Simulation summary

Compound	Space group	Case	experimental value	Functional	Remark	Result
copper magnesium oxide CuMgO2	Cmmm, #65	-	-	r²SCAN+U	-	mean Bader charge (Cu) 0.92 e; mean Bader charge (Mg) 1.75 e; mean Bader charge (O) -1.33 e
La2Ni7	R-3m	-	La2Ni7 (P63/mmc): saturation moment per atom = 0.08556 μB (in a saturating field, 4.2 K, magnetisation extrapolated from high field)	DFT (r2SCAN)	-	magnetic moment 0.15 μB per atom
sodium lithium zinc sulfide NaLiZnS2	P3m1, #156	biaxial ε∥ = -0.75%, (0001) plane	-	DFT (r2SCAN)	-	electron effective mass 0.24 electron masses
Ag3Cl2F	I4/mmm	-	-	DFT (r2SCAN)	-	nearest neighbours (Ag–F) 2.37 Å; nearest neighbours (Ag–Cl) 2.55 Å
Ni10GaB3	Fm-3m	-	-	DFT (r2SCAN)	-	unscreened plasma energy of free electrons 2.42 eV; lowest plasmon 12.95 eV; plasmonic quality −ε1/ε2 at 633 nm 0.19; sunlight absorbed by an opaque piece 39 %; daylight through a 10 nm film 25 %; mean interband ε2 from 800 to 2500 nm 54
Li2MnSiO4	Pc	-	-	r²SCAN+U	-	electron effective mass 0.52 electron masses
thulium vanadium oxide TmVO3	Pnma, #62	-	-	r²SCAN+U	-	electrons per atom (filled shells, Tm 5d) 1.2; band centre from the valence band top (filled shells, Tm 5d) -4.81 eV; electrons per atom (filled shells, V 3d) 3.1; band centre from the valence band top (filled shells, V 3d) -2.51 eV; electrons per atom (filled shells, O 2p) 5.0; band centre from the valence band top (filled shells, O 2p) -4.23 eV
Y2Fe3CoSi4	P-4m2	-	-	DFT (r2SCAN)	-	mean field temperature 1140 K; Curie Weiss temperature 1090 K; magnon bandwidth 550 meV
diamond cubic Si	Fd-3m	As on Si's site next to interstitial N	-	DFT (r2SCAN)	-	metastable transition level above valence band (+2/+1) -0.05 eV; metastable transition level above valence band (+1/0) -0.10 eV
Li2MnSn3O8	R-3m	-	-	r²SCAN+U	-	electron density of states mass 0.37 m_e; effective density of conduction states at 300 K 5.7e+18 per cm³; distance to the next conduction band of its spin 1.22 eV; hole mass 24 m_e; hole density of states mass 25 m_e; effective density of valence states at 300 K 3.1e+21 per cm³
Sr2YRh4Sb3	P-4m2	-	-	DFT (r2SCAN)	-	resistivity times mean free path along worst axis 29.8 ×10⁻¹⁶ Ω m²
Al2Ge2O7	C2/c, #15	Ge_i, under the most favorable growth conditions for the defect	-	r²SCAN with HSE06 band edges	further charges may be stable	formation energy with Fermi level in mid gap 2.79 eV